{"compound": "amorphous As38Ge26Se36", "method": "r2SCAN+rVV10", "remark": "a learned potential made the glass", "electronic dielectric constant": 10.7, "static dielectric constant": 14.9}
{"compound": "Rb2CuAuBr6", "space_group": "I4/mmm", "method": "r2SCAN+rVV10", "field gradient Vzz (Rb) [×10²¹ V/m²]": 0.35, "field gradient's asymmetry (Rb)": 0.00, "quadrupole coupling size (Rb) [MHz]": 1.12, "highest NQR line (Rb) [MHz]": 0.559, "field gradient Vzz (Cu) [×10²¹ V/m²]": -4.79, "field gradient's asymmetry (Cu)": 0.00}
{"compound": "Bi6GeTe10", "space_group": "R-3m", "system": "p-type carriers", "method": "HSE06 + spin-orbit coupling", "Seebeck coefficient at 300 K (doping 1e+18 per cm³) [μV/K]": 52, "Seebeck coefficient at 300 K (doping 1e+19 per cm³) [μV/K]": 210, "Seebeck coefficient at 300 K (doping 1e+20 per cm³) [μV/K]": 117}
{"compound": "BiHgBa2As", "space_group": "Cmc2_1", "method": "r2SCAN+rVV10", "states at Fermi level with spin-orbit coupling [per eV per atom]": 0.018}
{"compound": "BaAg2AuIn", "space_group": "Imm2", "method": "r2SCAN", "states at Fermi level with spin-orbit coupling [per eV per atom]": 0.37}
{"compound": "V2MoAl", "space_group": "Ama2", "method": "PBEsol", "bulk modulus [GPa]": 193}
{"compound": "TlAgMgCdSe4", "space_group": "I-4", "system": "(101) surface", "method": "r2SCAN", "surface energy [J/m2]": 0.43}
{"compound": "Mn2CuSr4O9", "space_group": "P1", "method": "r2SCAN+U", "energy above hull [meV/atom]": 0.0, "density [g/cm³]": 5.33}
{"compound": "BiBaBO4", "space_group": "P2_1/m", "system": "evaluated at temperature T = 600 K", "method": "r2SCAN", "median free path (heat carriers) [nm]": 6.1, "median speed (heat carriers) [km/s]": 1.9, "median lifetime (heat carriers) [ps]": 3.2}
{"compound": "Al2La", "space_group": "P6/mmm", "method": "r2SCAN", "volume [Å³/atom]": 25.7}
{"compound": "quadruple perovskite Bi2CdCs4Cl12", "experiment": "a = 7.588, c = 37.24 Å (298 K, powder XRD)", "method": "r2SCAN", "lattice constant a [Å]": 7.627, "lattice constant c [Å]": 37.40, "density [g/cm³]": 3.933, "mean distance to the nearest neighbour [Å]": 2.847}
{"compound": "MnCoSe2", "space_group": "P-4m2", "method": "r2SCAN+rVV10", "exfoliation energy [meV/Å²]": 19.2, "exfoliation energy [meV/atom]": 80, "layer states at Fermi level [per eV per atom]": 0.25, "layer band overlap [eV]": 0.23}
{"compound": "SbInSe2", "space_group": "R3m", "system": "lattice fixed to that of AlInSe2", "method": "r2SCAN", "remark": "without LO-TO splitting", "highest zone-center phonon [cm-1]": 190}
{"compound": "Sr2Hg3ZnGa4", "space_group": "P-4m2", "method": "AM05", "remark": "doubtful: it includes the strain energy of another functional's geometry", "formation energy [eV/atom]": -0.36}
{"compound": "SnMnTl2Te4", "space_group": "I-42m", "experiment": "volume 31.72 Å³/atom (175 K, diffraction)", "method": "GAM", "volume [Å³/atom]": 38.2}
{"compound": "SnHg2Se4", "space_group": "I-4", "method": "r2SCAN+rVV10", "elastic constant (C11) [GPa]": 49.8, "elastic constant (C12) [GPa]": 34.0, "elastic constant (C13) [GPa]": 27.1, "elastic constant (C33) [GPa]": 43.9, "elastic constant (C44) [GPa]": 20.5, "elastic constant (C66) [GPa]": 28.4}
{"compound": "Ba5Nb4O15", "space_group": "P-3m1", "method": "vdW-DF2", "formation energy [eV/atom]": -3.29}
{"compound": "LiO8", "space_group": "P2/m", "method": "r2SCAN+rVV10", "density [g/cm³]": 2.14}
{"compound": "B3 BeS", "system": "uniaxial strain ε = +1% along [001]", "method": "PBEsol", "energy relative to the unstrained cell [meV/atom]": 0.468, "uniaxial stress, positive in tension [GPa]": 1.241}
{"compound": "SnP4O12", "space_group": "C2/c", "method": "r2SCAN", "electrons per atom (filled shells, Sn 5s)": 0.6, "band centre from the valence band top (filled shells, Sn 5s) [eV]": -9.04, "electrons per atom (filled shells, Sn 5p)": 0.9, "band centre from the valence band top (filled shells, Sn 5p) [eV]": -6.44, "electrons per atom (filled shells, P 3p)": 1.2, "band centre from the valence band top (filled shells, P 3p) [eV]": -6.33}
{"compound": "V(110) [Im-3m] on CuInSe2(101) [I-42d], lattice match 2", "method": "r2SCAN+rVV10", "remark": "this method failed a lab check: work of separation", "work of separation [J/m²]": 2.90}
{"compound": "film of Li on InGaP2(110)", "method": "r2SCAN", "interface energy [J/m²]": -2.95}
{"compound": "Ba2ZnHfTe5", "space_group": "Cmc21", "method": "r2SCAN+rVV10", "gap slope with pressure [meV/GPa]": -61.6, "calculated gap slope with log volume [eV]": 2.09, "calculated least direct gap slope with log volume [eV]": 1.86, "hydrostatic bulk modulus [GPa]": 34.0}
{"compound": "Ba2SrWO6", "space_group": "C2/m", "system": "(31-1) surface", "method": "r2SCAN", "surface ionization energy [eV]": 5.32}
{"compound": "Ru3Th", "space_group": "Cmcm", "method": "r2SCAN, from the Fermi surface", "mean plasma frequency [eV]": 3.74}
{"compound": "Sn(100) on CeO2(111) (fluorite structure)", "method": "r2SCAN+rVV10", "spacing [Å]": 2.32}
{"compound": "FeCu3Se4(1 1 1)", "space_group": "P-43m", "method": "r2SCAN", "adsorption energy of H by r2SCAN [eV]": -0.009}
{"compound": "BiPt4Ba2Sb3", "space_group": "P-4m2", "method": "r2SCAN+rVV10", "permittivity at 633 nm (ε1)": -3.4, "permittivity at 633 nm (ε2)": 13}
{"compound": "ScCu5Al2", "space_group": "P4/mmm", "method": "r2SCAN", "bulk modulus [GPa]": 127}
{"compound": "Cr2FeGaN", "space_group": "P4/mmm", "method": "PBEsol", "Poisson's ratio (Hill average)": 0.277, "longitudinal speed of sound in a polycrystal [km/s]": 7.407, "transverse speed of sound in a polycrystal [km/s]": 4.116, "elastic Debye temperature [K]": 621.3}
{"compound": "AlFeF6", "space_group": "P-31c", "system": "neutral Al vacancy defect (Vac_Al), pure-element reservoirs, 48-atom supercell", "method": "r2SCAN", "remark": "doubtful", "formation energy [eV]": 15.92}
{"compound": "Ru2ScGe", "space_group": "P4/mmm", "method": "r2SCAN", "interband ε2 (3 eV)": 17, "interband ε2 (5 eV)": 16}